DFT results

When cubic Sc2O3 (space group Ia-3) is calculated with DFT-r2SCAN, the G is 86.8 GPa, the elastic modulus (E) is 225 GPa, the Poisson's ratio ν is 0.29, the density ρ is 3.85 g/cm^3, the inverse volume compressibility is 182 GPa and the elastic anisotropy index Aᵁ is 0.03. In experiments on Sc2O3 (Ia-3), the shear modulus is 90.5 GPa (on a polycrystal), the Young's modulus is 220 GPa (cubic, 293 K), the Poisson's ratio is 0.288 (polycrystal, 99.8% dense, ultrasonic pulse-echo), the density is 3.88 g/cm³ and the bulk modulus is 198 GPa (single crystal, equation of state).
When tetragonal IrMn2Pd2Zn (space group P4/mmm) is calculated with DFT-r2SCAN, the G is 68 GPa and the elastic modulus (E) is 180 GPa.